First-principles data

According to r2SCAN meta-GGA, CdAl₂O₄ [Pnma] has a ΔEf of -2.7 eV atom⁻¹. When CdAl2O4 (Fd-3m) is measured, the formation enthalpy is -1917 kJ/mol (298 K, Kubaschewski's thermochemical tables). According to r2SCAN meta-GGA, the (010) face of TiRu₃O₈ [Immm] has a work function of 6.0 eV. At the r2SCAN meta-GGA level, LaPtGa [P6₃/mmc] shows a real part ε1 of the complex permittivity for 633 nm light of -6.7 and an imaginary part of the relative permittivity at 633 nm of 8.5. At the r2SCAN with HSE06 band edges level, MoIr₃ in contact with O-terminated diamond (100) (remark: this method failed its lab check) shows an n-type Schottky barrier height of 3.32 eV and a p-type Schottky barrier height of 1.97 eV. According to HSE06 + spin-orbit coupling, Y3O3S [R-3] has an a-axis Seebeck coefficient αa (undoped, T = 900 K) of -588 uV/K and a thermopower S (undoped, c direction, 900 K) of -649 uV/K. At the r2SCAN meta-GGA level, Y₄MgAgZn₂ [R3̄m] shows an Im ε_inter at ħω = 0.5 eV of 61, an Im ε_inter at ħω = 0.75 eV of 28, an Im ε_inter at ħω = 1 eV of 19, an Im ε_inter at ħω = 1.25 eV of 16, an Im ε_inter at ħω = 1.5 eV of 17 and an Im ε_inter at ħω = 2 eV of 16. At the HSE06 hybrid DFT level, Ba₄ScWReO₁₂ [R3m] shows a computed min. direct gap of 3.30 eV, a computed band gap with SOC of 3.20 eV and a computed lowest direct bandgap including spin-orbit interaction of 3.24 eV. At the r2SCAN meta-GGA level, CaMgAg2 [R-3m] shows a B0 of 33 GPa.